Computed values

| Crystal | Symmetry | System | Method | Remark | Result | measured |
|---|---|---|---|---|---|---|
| CuAg2AsS4(1 1 0) surface | I-4, tetragonal | outermost layer half a plane of AgCu, subsurface S, from the bulk band edges | HSE | - | surface ionization potential 6.01 eV | - |
| HfS2 | - | Zr substituting for Hf in a sheet, 1 in 16 | HSE | - | ionization potential 6.98 eV | - |
| Ge4Te3S(0 1 0) surface | P2/c, monoclinic | outermost layer Te, subsurface Te and 2 Ge, from the bulk band edges | HSE | - | surface ionization potential 4.50 eV | - |
| MnTlCl3(0 0 1) surface | Pnma, orthorhombic | thickness t = 14.4 Å | GGA-PBEsol | - | surface ionization potential 5.31 eV | - |
| AuBa2P | - | (110) surface slab, with a thickness of about 8 Å, orientation given in the ordered crystal's own axes | HSE | - | ionization potential 3.04 eV | - |
| NiMgO2(0 0 1) surface | I4_1/amd, tetragonal | outermost layer NiMgO2, subsurface NiMgO2, from the bulk band edges | HSE | - | surface ionization potential 5.68 eV | - |
| Sn2Ag3Ge3P6(2 1 1) surface | I-43m, cubic | outermost layer Ag, subsurface 2 Sn, P, 2 P and Ge2P4, from the bulk band edges | HSE | - | surface ionization potential 5.31 eV | - |
| SrTiO3 | P21/m | (010) surface, 3.8 Å film | HSE | - | surface ionization potential 6.24 eV | SrTiO3 (cubic perovskite, Pm-3m): surface ionisation energy = 7.5 eV ((001) face, photoelectron spectroscopy) |
| TiSi3C4(11-20) surface | R3m, rhombohedral | - | r²SCAN | - | surface ionization potential 5.22 eV | - |
| NaUO5B(1 0 1) surface | Pbcm, orthorhombic | outermost layer 2 O (out of NaO3), subsurface O (out of OB), B (out of OB), NaO (out of NaO3) and U, from the bulk band edges | HSE | - | surface ionization potential 8.01 eV | - |
| Sr2MnSbO6 | I4/m | (112) surface | r²SCAN | - | surface ionization potential 5.62 eV | - |
| InGaTe3 | C2 | (100) surface, 19.1 Å film | HSE | doubtful: the cell's symmetry or starting geometry may have kept it from a lower structure | surface ionization potential 5.57 eV | - |
| MnMgBaF7(1 2 -1) surface | P2_1/c, monoclinic | outermost layer half a plane of F, subsurface half a plane of F and F, from the bulk band edges | r²SCAN+U | - | surface ionization potential 7.49 eV | - |
| MnNa2GeS4(1 0 0) surface | I-4, tetragonal | - | r²SCAN | - | surface ionization potential 5.90 eV | - |
| TlCs2Cl5(1 0 0) surface | I4mm, tetragonal | thickness t = 15.4 Å | SOGGA | - | surface ionization potential 7.10 eV | - |
| cubic BaF2(1 1 1) surface | - | - | r²SCAN+rVV10 | - | surface ionization potential 7.66 eV | - |
| alpha-MgSO4(1 1 1) surface | - | outermost layer half a plane of Mg, subsurface O, 2 O, S and MgO, from the bulk band edges | HSE | - | surface ionization potential 9.30 eV | - |
| RbCeCuSe3 | Cmcm | (010) surface | r²SCAN+rVV10 | - | surface ionization potential 2.93 eV | - |
| CuSO4 | - | neutral O vacancy (V(O)) (2-fold site) in a sheet, 24-site supercell | HSEsol | doubtful | ionization potential 8.73 eV | - |
| CuSmO2(01-15) surface | R-3m, rhombohedral | outermost layer half a plane of SmO2, subsurface Cu, from the bulk band edges | r²SCAN | 4f levels left out | surface ionization potential 5.18 eV | - |
| BaSe2O5(0 1 1) surface | P2_1/c, monoclinic | outermost layer half a plane of O, subsurface Se, O, O, Se, half a plane of O and O, from the bulk band edges | r²SCAN | - | surface ionization potential 6.85 eV | - |
| La3VO8H3(1 2 -1) surface | P2_1/m, monoclinic | outermost layer H (out of VOH), subsurface O, H, O2H, O, VO (out of VOH) and La, from the bulk band edges | HSE | - | surface ionization potential 4.72 eV | - |
| Be2CaAs2(10-11) surface | P-3m1, trigonal | outermost layer Be, subsurface As, from the bulk band edges | r²SCAN | - | surface ionization potential 3.73 eV | - |
| IrYO4(0 0 1) surface | P2_1/c, monoclinic | outermost layer O, subsurface Y, from the bulk band edges | HSE | - | surface ionization potential 5.49 eV | - |
| Na2S2O6·2H2O(0 1 1) surface | Pnma, orthorhombic | outermost layer H, subsurface O, from the bulk band edges | r²SCAN | - | surface ionization potential 7.36 eV | - |
| CaSr3O4(0 1 0) surface | Cmmm, orthorhombic | outermost layer Sr2O2, subsurface SrCaO2, from the bulk band edges | HSE | - | surface ionization potential 4.26 eV | - |
| SnTe2S6 | C2/m | (20-1) surface, ending in 2 S over S, from the bulk band edges | HSE | - | surface ionization potential 6.27 eV | - |
| UGd2S5(1 0 0) surface | Pnma, orthorhombic | outermost layer half a plane of S, subsurface U, from the bulk band edges | r²SCAN | - | surface ionization potential 3.95 eV | - |
| BaSr4O5 | C2/m | (31-2) surface, ending in BaSr4O5 over BaSr4O5, from the bulk band edges | HSE | - | surface ionization potential 4.46 eV | - |
| MnFrBr3(10-10) surface | P6_3/mmc, hexagonal | thickness t = 6.6 Å | r²SCAN | not the ground state | surface ionization potential 5.02 eV | - |
| Ca3TeO6(01-12) surface | R-3, rhombohedral | - | r²SCAN | - | surface ionization potential 4.81 eV | - |
| BaN6(0 1 0) surface | P2_1/m, monoclinic | thickness t = 6.5 Å | MS1 | - | surface ionization potential 5.17 eV | - |